Calculated properties

Calculations on AlBN2 (R3m, no. 160) with DFT-PBEsol yield a computed minimum direct band gap of 3.824 eV.
Calculations on ScHf2TiN5 (Cm, no. 8) with r2SCAN+rVV10 yield a ρ of 7.64 g cm⁻³ and an E_coh per atom of 7.08 eV/atom.
With the RPA on the volume (on PBEsol's orbitals), we obtain for Na3SbO4 (P2/c) a RPA equilibrium volume of 12.23 Å³ per atom. When it is measured, the volume is 12.21 Å³/atom (diffraction).
With hybrid DFT (HSE06), we obtain for Tl2HgSnTe4 (I-42m) a computed band gap of 0.48 eV.
With DFT (r2SCAN), we obtain for Ba2HfO4 (I4/mmm, no. 139) (remark: without LO-TO splitting) a highest phonon wavenumber at q = 0 (without LO–TO splitting) of 544 cm^-1.
With DFT-PBEsol, we obtain for RbLuS2 (R-3m) an elastic Debye temperature θD of 271.1 K.
Calculations on Ag2MnCl4 (P-42m, no. 111) with r2SCAN+U+rVV10 yield a cell volume per atom of 25.6 Å³ per atom.
Calculations on TlI3 (C2/m) with r2SCAN+rVV10 yield a static k value of 23.5.
With PET-OMat-S (machine-learned potential), we obtain for HgCdSeTe (Pmm2) a lowest zone-center optical phonon frequency (negative if imaginary) of 22.99 cm^-1.
Calculations on wurtzite mercury telluride (+1.2% equibiaxial strain in (11-20)) with DFT-PBE yield a lowest zone-center optical phonon frequency (negative if imaginary) of 20.02 cm^-1.
With PBEsol on HSE06 bands+SOC, we obtain for B3N2As (I-4m2, no. 119) an electron mobility averaged over all directions at 300 K of 519.1 cm² V⁻¹ s⁻¹, an ab-plane electron mobility μe at T = 300 K of 693.8 cm² V⁻¹ s⁻¹, a μn (∥ c, T = 300 K) of 169.8 cm² V⁻¹ s⁻¹, a directionally averaged electron mobility in the plane of the applied strain at T = 300 K of 693.8 cm² V⁻¹ s⁻¹, an electron mobility μ⊥ (perpendicular to the strained plane, T = 300 K) of 169.8 cm² V⁻¹ s⁻¹ and a hole mobility at 300 K averaged over x, y and z of 83.51 cm² V⁻¹ s⁻¹.
Calculations on NaBaRhH6 (F-43m) with DFT (r2SCAN) yield a cell volume per atom of 13.1 Å³ per atom.
Calculations on Mn3Rh3PdSn (R3m, no. 160) with r2SCAN+rVV10 yield an enthalpy of formation of -0.54 eV/atom.
With HSEsol, we obtain for S substituting for Se in SnGe2SeTe2 (P3m1) (1 in 4) a computed widest gap in the density of states around EF of 0.438 eV and a computed energy separation between the highest filled and lowest empty states of 0.438 eV.
Calculations on BiRhS (Pca21, no. 29) with hybrid DFT (HSE06) yield a computed Eg (direct) of 1.08 eV.
Calculations on hcp osmium (-1.6% equibiaxial strain in (0001)) with optB86b-vdW yield a density of states within about 0.2 eV of the Fermi energy of 0.593 states/eV per atom, an average band velocity magnitude at EF of 8.098 10⁵ m/s, an unscreened plasma energy averaged over polarisation directions of 8.760 eV, a bare in-plane plasma frequency ωp,ab of 8.345 eV, an unscreened plasma frequency along c of 9.536 eV and a direction-averaged ρλ of 5.360 10⁻¹⁶ Ω m².